DFT results

In$_2$SnGeTe$_4$ in P2/m, monoclinic was studied in PET-OMat-S (machine-learned potential), where its volume equals 30 Å³/atom.
Within r²SCAN+rVV10, ZrMo2O8 in C2/m is found to have an electrons per atom (filled shells, Zr 4d) of 1.6, a band centre from the valence band top (filled shells, Zr 4d) of -3.18 eV, an electrons per atom (filled shells, Mo 4d) of 3.4, a band centre from the valence band top (filled shells, Mo 4d) of -3.78 eV, an electrons per atom (filled shells, O 2p) of 4.7 and a band centre from the valence band top (filled shells, O 2p) of -2.05 eV.
Within r²SCAN+rVV10, Sn(BF$_4$)I in C2/m, monoclinic is found to have a mean electron mass of 1.30 m_e.
Within r²SCAN+rVV10, SrIn$_2$P$_2$ in P6$_3$/mmc, hexagonal is found to have a volume of 26 Å³/atom. Experimentally, it has a volume of 25.86 Å³/atom (90 K, diffraction).
Within r²SCAN+rVV10, FrPdH in Cmcm, orthorhombic is found to have an energy above hull of 0.0 meV/atom, a density of 6.90 g/cm³ and a formation energy with spin-orbit coupling of -0.255 eV/atom.
Within r²SCAN+rVV10, W$_3$MoTe$_6$Se$_2$ in P$\bar{6}$m2, hexagonal (T = 300 K) is found to have a median speed (heat carriers along the worst direction) of 1.3 km/s and a median lifetime (heat carriers along the worst direction) of 170 ps.
Within r²SCAN, LaAuRuO$_4$ in Pbam, orthorhombic is found to have a density of 8.22 g/cm³, an energy above competing phases of 97 meV/atom and a cohesive energy of 5.43 eV/atom.
Within r²SCAN+rVV10, HgBiAs in P3m1, trigonal is found to have a net moment of 0.0 μB/atom.
Na$_2$CaTiO$_4$ in I$\bar{4}$2m, tetragonal was studied in r²SCAN, where its distance to the next valence band equals 0.00 eV.
Within HSE06, PtSiS in Pca2$_1$, orthorhombic is found to have a calculated band gap of 1.8 eV.
PdInTaO$_6$ in P4$_2$nm, tetragonal was studied in r²SCAN, where its mean phonon frequency (Pd) equals 270 cm-1, its mean phonon frequency (In) equals 177 cm-1, its mean phonon frequency (Ta) equals 165 cm-1 and its mean phonon frequency (O) equals 460 cm-1.
Within r²SCAN, AgGeF$_3$ in P2$_1$3, cubic is found to have a net moment of 0.0 μB/atom.
TaMoCo6 in I4mm was studied in EAM (force field), where its shear modulus (Hill average) equals 54.13 GPa, its Young's modulus (Hill average) equals 148.0 GPa, its elastic constant C11 equals 209.4 GPa, its elastic constant C12 equals 179.4 GPa, its elastic constant C13 equals 169.7 GPa and its elastic constant C33 equals 214.5 GPa.
Hf$_2$Ir in I4/mmm, tetragonal was studied in optPBE-vdW, where its energy of formation equals -0.7 eV/atom.
Ba$_2$Ca$_3$Pt$_2$ in C2/m, monoclinic was studied in r²SCAN, where its field gradient Vzz (Ba) equals -6.43 ×10²¹ V/m², its field gradient's asymmetry (Ba) equals 0.53, its quadrupole coupling size (Ba) equals 36.7 MHz and its highest NQR line (Ba) equals 19.2 MHz.
Within PBEsol, RbKZn$_2$Bi$_2$ in P$\bar{3}$m1, trigonal is found to have a volume of 34 Å³/atom.